{"compound": "monoclinic cesium trichlorostannate", "space_group": "P2_1/c, No. 14", "system": "(001)-oriented surface, Cl termination above Sn, from the bulk band edges", "method": "r²SCAN+rVV10", "surface IP [eV]": 6.3, "measured": "CsSnCl3 (Pm-3m): surface ionisation energy = 6.44 eV (film, UPS aligned with DFT DOS)"}